Computed values

Q: What does r²SCAN give for Ba6NiAg2 (#14)?
A: The Bader partial charge averaged over Ba sites is 0.79 e, the Bader partial charge averaged over Ni sites is -1.57 e and the Bader partial charge averaged over Ag sites is -1.59 e.

Q: What does r²SCAN give for SrCa2CuF8 (P-1)?
A: The average electron effective mass is 25.00 m_e.

Task: estimate the r2SCAN+U result for MgV4O8 (#5).
Answer: elastic constant C11 216 GPa, elastic constant C12 114 GPa, elastic constant C13 103 GPa, elastic constant C22 168 GPa, elastic constant C23 94.0 GPa and elastic constant C33 200 GPa

Q: What does r²SCAN give for WRu6Al5 (Cmmm)?
A: The imaginary part of the dielectric constant due to interband transitions at 3 eV is 21 and the imaginary part of the dielectric constant due to interband transitions at 5 eV is 9.2.

Task: estimate the r²SCAN result for ErAgTe2 (#113).
Answer: magnetic moment 0.74 μB per atom

Q: What does r²SCAN give for Cu2GeS3 (Imm2)?
A: The theoretical Eg is 0.00 eV.
In the lab, Cu2GeS3 (Cc) shows a band gap of 1.65 eV (powder, 295 K, quantum-efficiency edge).

Q: What does r²SCAN give for the La6Ir3Pd (011) surface (#38)?
A: The surface formation energy is 0.78 J/m2.

Q: What does r²SCAN give for LaScIrO6 (#163)?
A: The Pugh ratio (K/G) is 2.78, the longitudinal wave speed cL is 5.69 km/s, the transverse elastic wave velocity vt is 2.80 km/s, the average acoustic velocity is 3.15 km/s, the Debye characteristic temperature is 390 K and the theoretical minimum κL is 1.1 W/mK.

Task: estimate the HSE result for Cs2TaCl6 (#225).
Answer: theoretical Eg 1.36 eV

Q: What does r2SCAN+rVV10 give for ZrIr3(100) [Pm-3m] on Cu(100) [Fm-3m], lattice match 2?
A: The work of separation is 3.43 J/m2, the minimum atom–atom distance between film and substrate is 2.41 Å and the work function difference (ZrIr3 minus Cu) is 0.531 eV.

Q: What does r2SCAN shifted to the HSE06 gap + spin-orbit coupling give for Bi2Se3 (C2/m)?
A: The refractive index for 589 nm light polarised at an angle of 42° to the a-axis is 3.03, the refractive index along the b axis at 589 nm is 4.73 and the refractive index at 589 nm at 46° to the c axis is 4.89.

Q: What does r²SCAN give for Y2Au6Cd (#139)?
A: The ρ is 13.43 g cm⁻³, the cohesive energy per atom is 3.95 eV/atom and the density of states at the Fermi level is 0.326 per eV per atom.

Task: estimate the r²SCAN result for Y2MgIrO6 (#14).
Answer: Y root mean square displacement (1D RMSD) at 298 K 0.070 Å, Mg root mean square displacement (1D RMSD) at 298 K 0.069 Å, Ir root mean square displacement (1D RMSD) at 298 K 0.052 Å and O root mean square displacement (1D RMSD) at 298 K 0.079 Å

Q: What does r2SCAN+rVV10 shifted to the HSE06 gap give for Pb2SnS3 (#44)?
A: The refractive index along the a axis at 589 nm is 4.40, the refractive index along the b axis at 589 nm is 4.65 and the refractive index at 589 nm for light polarized along c is 4.64.

Q: What does r2SCAN+U give for MnV4O12 (#1)?
A: The elastic constant C44 is 56.4 GPa, the elastic constant C55 is 61.7 GPa, the elastic constant C66 is 25.9 GPa, the elastic constant C14 is 6.1 GPa, the elastic constant C15 is 4.4 GPa and the elastic constant C16 is 3.8 GPa.

Task: estimate the r2SCAN+rVV10 result for AgPdTe4 (#10) (remark: metallic, and in good metals electrons carry most of the heat).
Answer: Pugh ratio (K/G) 2.52, longitudinal wave speed cL 3.38 km/s, transverse elastic wave velocity vt 1.72 km/s, average acoustic velocity 1.93 km/s, Debye characteristic temperature 195 K and theoretical minimum κL 0.44 W/mK

Q: What does r2SCAN+U give for MnSiF6 (R-3)?
A: The manganese 3d occupation number per atom is 5.1, the occupied Mn 3d band center relative to the valence band maximum is -1.18 eV, the silicon 3p occupation number per atom is 0.6, the occupied Si 3p band center relative to the valence band maximum is -6.49 eV, the fluorine 2p occupation number per atom is 5.7 and the occupied F 2p band center relative to the valence band maximum is -4.22 eV.

Task: estimate the HSE06 + spin-orbit coupling result for the InPSb (Sb fraction 0.4375)/Cd0.125Mg0.875Se0.5625Te0.4375 interface grown on InAs(110) (remark: this method failed a lab check: barrier for electrons).
Answer: conduction-band offset (Cd0.125Mg0.875Se0.5625Te0.4375 minus InP0.5625Sb0.4375) 0.842 eV

Task: estimate the r²SCAN result for the (001) surface of Ti(CO3)2 (P21/c) (ending in half a plane of O over C, 2 O, Ti, 2 O, C and 2 O).
Answer: height of occupied surface states above the valence-band maximum (VBM) 0.80 eV and azimuthally averaged tensile surface stress -0.1 N/m

Task: estimate the TASK result for La3CuGe3 (Imm2) (-3% biaxial strain in the (001) plane, other dimensions held).
Answer: D(E) averaged from about 0.2 eV below to about 0.2 eV above EF 0.663 states/eV per atom

Q: What does r²SCAN give for Sc3ZrSi8 (Pmm2)?
A: The elastic constant C11 is 254 GPa, the elastic constant C12 is 76.6 GPa, the elastic constant C13 is 42.5 GPa, the elastic constant C22 is 198 GPa, the elastic constant C23 is 71.1 GPa and the elastic constant C33 is 122 GPa.

Q: What does r²SCAN give for Ba2F5 (Ibam)?
A: The magnetic moment is 0.14 μB per atom.

Task: estimate the r²SCAN result for a Mo substitutional on Y in amorphous O60Y40 (mean of the individual site values) (remark: the same calculation in HSE06 failed its lab check; a learned potential made the glass).
Answer: (3+/2+) thermodynamic transition level above the valence band edge 1.48 eV, (2+/+) thermodynamic transition level above the valence band edge 2.09 eV, (+/0) thermodynamic transition level above the valence band edge 2.53 eV and (0/−) thermodynamic transition level above the valence band edge 3.52 eV

Task: estimate the r2SCAN + spin-orbit coupling result for C11H13N5 (C2/c).
Answer: bandgap (r2SCAN, SOC included) 2.56 eV